[r2SCAN+rVV10] K6OI2 (Fm-3m): net spin moment = 0.00 μB/atom
[GGA-PBE] Heusler Cu2ZrAl (Fm-3m), wavelength: 633, thickness: 10: color coordinate a* = 7, CIELAB yellow-blue coordinate b* = -2, CIELAB chroma = 7, α_sol (flat surface) = 48 %, daylight transmission through a film of thickness 10 nm = 34 %, bandwidth of hyperbolic dispersion = 0.00 eV
[r2SCAN+rVV10] potassium tellurite (P6_3): ρ = 3.62 g/cm3, energy above the convex hull of competing phases = 29 meV per atom, cohesive energy per atom = 3.80 eV atom⁻¹
[PET-OMAD-S (machine-learned potential)] α-tin: isotropic shear modulus μ (Hill approximation) = 18.45 GPa, polycrystalline Young's modulus (Hill) = 48.26 GPa, C11 = 57.79 GPa, C12 = 33.83 GPa, C44 = 24.65 GPa, ν_H = 0.308; vs experiment: C11 = 69 GPa (semiconducting form), C12 = 29 GPa (diamond), C44 = 36.2 GPa (semiconducting form); Sn (I41/amd): shear modulus = 20.8 GPa (polycrystal, rolled), Poisson's ratio = 0.36; Sn (β, I41/amd): Young's modulus = 50 GPa (298 K)
[r²SCAN] Cr(SO4)Cl (P4/nmm): heat of formation = -1.64 eV atom⁻¹
[r2SCAN+rVV10] KSrBr3 (R-3): ρ = 3.19 g/cm3, energy above the convex hull of competing phases = 47 meV per atom, cohesive energy per atom = 3.68 eV atom⁻¹
[DFT-LDA] CdI2-type magnesium iodide (P-3m1), 2D form, layer count 1: surface EA = 3.10 eV
[r²SCAN] MgNb2O4 (Imm2): ρ = 5.73 g/cm3, energy above the convex hull of competing phases = 48 meV per atom, cohesive energy per atom = 6.41 eV atom⁻¹